Computed values

At the r²SCAN+rVV10 with independent particles and HSE06's gap level, Ba2TaN3 (C2/c) shows an independent-particle electronic dielectric constant of 5.65, a ν_d of 12.4, a polarization-dependent absorption edge shift of 0.20 eV, a theoretical maximum solar cell efficiency for a film 500 nm thick of 3.9 % and a linear absorption coefficient at a wavelength of 589 nm of 0.00 per μm. According to r²SCAN with independent particles and HSE06's gap, calcium carbonate (P3221, #154) (gap: HSE06, wavelength: 589, thickness: 500) has an independent-particle electronic dielectric constant of 2.68. Measurements on CaCO3 (R-3c) find an electronic permittivity of 2.63 (in the basal plane, infrared reflectance). At the an independent-particle absorption spectrum (r²SCAN, shifted to HSE06's gap) level, BaZnO2 (Cmcm) shows an independent-particle electronic dielectric constant of 3.56, an independent-particle birefringence Δn in the long-wavelength limit of 0.077, a static refractive index in the independent-particle approximation of 1.89, a ν_d of 24.4, a polarization-dependent absorption edge shift of 1.05 eV and a theoretical absorption onset offset E_onset − E_g of 1.08 eV. According to r²SCAN with independent particles and HSE06's gap, Hg7Sb2OF14 (P1, #1) has an independent-particle electronic dielectric constant of 3.57, a ν_d of 7.1, a polarization-dependent absorption edge shift of 0.61 eV, a theoretical maximum solar cell efficiency for a film 500 nm thick of 5.9 % and a linear absorption coefficient at a wavelength of 589 nm of 0.00 per μm. At the r²SCAN with independent particles and HSE06's gap level, WKSbO6 (Imma, #74) shows an independent-particle electronic dielectric constant of 3.89, a ν_d of 21.1, a polarization-dependent absorption edge shift of 0.15 eV and a linear absorption coefficient at a wavelength of 589 nm of 0.00 per μm. At the r²SCAN with independent particles and HSE06's gap level, LiAlSeBr2 (C2221) (gap: HSE06, wavelength: 589, thickness: 500) shows an independent-particle electronic dielectric constant of 3.47. At the an independent-particle absorption spectrum (r²SCAN+D3, shifted to HSE06's gap) level, Si3H (P-3m1, #164) shows an independent-particle electronic dielectric constant of 8.35, a linear absorption coefficient at a wavelength of 1310 nm of 0.00 per μm, a polarization-dependent absorption edge shift of 0.05 eV and a theoretical absorption onset offset E_onset − E_g of 1.73 eV. According to r²SCAN+rVV10 with independent particles and HSE06's gap, SnNa2I4 (Cmcm, #63) has an independent-particle electronic dielectric constant of 5.28, a polarization-dependent absorption edge shift of 1.39 eV, a theoretical maximum solar cell efficiency for a film 500 nm thick of 20.4 % and a linear absorption coefficient at a wavelength of 589 nm of 6.99 per μm. At the r²SCAN+rVV10 with independent particles and HSE06's gap level, LiBC (P63/mmc) shows an independent-particle electronic dielectric constant of 9.40, a polarization-dependent absorption edge shift of 0.00 eV, a theoretical maximum solar cell efficiency for a film 500 nm thick of 18.7 % and a linear absorption coefficient at a wavelength of 589 nm of 45.40 per μm. At the r²SCAN with independent particles and r²SCAN's gap level, Zn2Ca3As2H4 (I4/mmm, #139) shows an independent-particle electronic dielectric constant of 8.01 and a polarization-dependent absorption edge shift of 0.38 eV. At the r²SCAN+D4 with independent particles and r²SCAN+D4's gap level, GeSbTe2I (P-3m1, #164) shows an independent-particle electronic dielectric constant of 26.82 and a polarization-dependent absorption edge shift of 0.09 eV. According to r²SCAN+rVV10 with independent particles and r²SCAN+rVV10's gap, RbMgSb (P4/nmm) has an independent-particle electronic dielectric constant of 7.41 and a polarization-dependent absorption edge shift of 0.44 eV. At the r²SCAN with independent particles and r²SCAN's gap level, Sr2Cd3O5 (R3m) shows an independent-particle electronic dielectric constant of 4.63 and a polarization-dependent absorption edge shift of 0.21 eV. According to r²SCAN with independent particles and HSE06's gap, MoNaRb2F6 (Fm-3m, #225) (gap: HSE06, wavelength: 589, thickness: 500) has an independent-particle electronic dielectric constant of 2.24. At the r²SCAN+rVV10 with independent particles and HSE06's gap level, monoclinic NaSbS2 (C2/c) shows an independent-particle electronic dielectric constant of 7.80, a polarization-dependent absorption edge shift of 0.71 eV, a theoretical maximum solar cell efficiency for a film 500 nm thick of 23.2 % and a linear absorption coefficient at a wavelength of 589 nm of 4.37 per μm. At the r²SCAN+rVV10 with independent particles and HSE06's gap level, TaRbO2Cl2 (P4/mmm, #123) (gap: HSE06, wavelength: 589, thickness: 500) shows an independent-particle electronic dielectric constant of 3.64. At the an independent-particle absorption spectrum (r²SCAN, shifted to HSE06's gap) level, Sr7Ge2Te2S7 (Pmn21, #31) shows an independent-particle electronic dielectric constant of 9.38, an independent-particle birefringence Δn in the long-wavelength limit of 0.531, a static refractive index in the independent-particle approximation of 3.06, a polarization-dependent absorption edge shift of 0.17 eV and a theoretical absorption onset offset E_onset − E_g of 0.12 eV.